Within PBEsol, C16 RhZr2 is found to have a frequency of the lowest Γ-point optical mode (negative values denote imaginary frequencies) of 89.92 1/cm. ordered KTaSe0.5S1.5 (P3m1) was studied in r2SCAN+rVV10+SOC, where its me* equals 0.79 m0. Within r²SCAN, SrZnIn3 (I4mm) is found to have a reflectance dip wavelength of 580 nm and a reflectivity at the dip wavelength of 58 %. Sn3SeS3 (P2_1/m) was studied in r2SCAN+rVV10, where its intraband plasma frequency equals 0.32 eV, its Fermi-surface rms average of vF equals 2.47 ×10⁵ m/s, its lowest plasma frequency ωp equals 0.17 eV, its plasma frequency along the direction where it is highest equals 0.44 eV and its electrical resistivity times electron mean free path (ρ·λ) for transport along the best axis equals 665 ×10⁻¹⁶ Ω m². Within r²SCAN, EuHg3 (P63/mmc) is found to have an atomic volume of 25.9 Å^3/atom. NaNpSeS (R3m) was studied in r2SCAN+rVV10, where its E_above_hull equals 69 meV atom⁻¹, its E_coh per atom equals 4.70 eV per atom, its mass density equals 5.95 g/cm³ and its formation enthalpy with spin-orbit coupling equals -1.644 eV per atom. Conduction electrons in CsGaHP3O10 (C2) was studied in HSE06+SOC, where its Seebeck coefficient at 900 K and a carrier concentration of 1e+18 cm⁻³ equals -543 μV K⁻¹, its Seebeck coefficient at 900 K and a carrier concentration of 1e+19 cm⁻³ equals -346 μV K⁻¹ and its Seebeck coefficient at 900 K and a carrier concentration of 1e+20 cm⁻³ equals -163 μV K⁻¹. Within r2SCAN+rVV10 with HSE06 band edges, substitutional F on the I site (F_I) in BiI3 (P-31m) (in equilibrium with the host's decomposition products) (remark: further charges may be stable) is found to have a formation energy at the VBM for charge state 0 of 0.59 eV. CdMnTeO6 (P-31c) was studied in r2SCAN+U, where its Cd 4d orbital occupancy per atom equals 9.9, its Cd 4d-band center vs. VBM (occupied states) equals -5.88 eV, its Mn 3d orbital occupancy per atom equals 4.8, its Mn 3d-band center vs. VBM (occupied states) equals -3.63 eV, its Te 5s orbital occupancy per atom equals 0.7 and its Te 5s-band center vs. VBM (occupied states) equals -9.35 eV. Within r²SCAN, the Ti2Ni2GaSb(112) surface (I-42d) (GaSb termination above 2 Ni, from the bulk band edges) is found to have a conduction band minimum below the vacuum level of 4.40 eV. C26H18Br4CuN4O2 (P-1) was studied in r2SCAN+rVV10 shifted to the HSE06 gap, where its long-wavelength refractive index equals 1.94, its clamped-ion dielectric permittivity ε(∞) equals 3.76, its n(589 nm) equals 2.04, its optical anisotropy Δn in the long-wavelength limit equals 0.599, its birefringence at a wavelength of 589 nm equals 0.720 and its direct-transition absorption onset at α = 1 × 10⁴ cm⁻¹ equals 1.84 eV. Within optB88-vdW, orthoferrite SmFeO3 (Pnma) (remark: 4f moments left out) is found to have a Fe spin moment of 3.52 Bohr magnetons. Experiment gives it an ordered moment of 3.692 μB (single crystal, for Fe, single-crystal neutron diffraction at 300 K).